With G0W0 with the Bethe-Salpeter equation (from r2SCAN), we obtain for DyOCl [P4/nmm] (remark: 4f levels left out) a calculated optical gap E_opt from G_0W_0 plus the Bethe-Salpeter equation of 6.90 eV, a G0W0-BSE energy of the first direct exciton of 6.94 eV and a calculated exciton binding energy included in the optical gap of 0.33 eV. Experimentally, DyOCl (P4/nmm) has an optical gap of 5.72 eV (tetragonal PbFCl-type, powder, diffuse reflectance spectroscopy).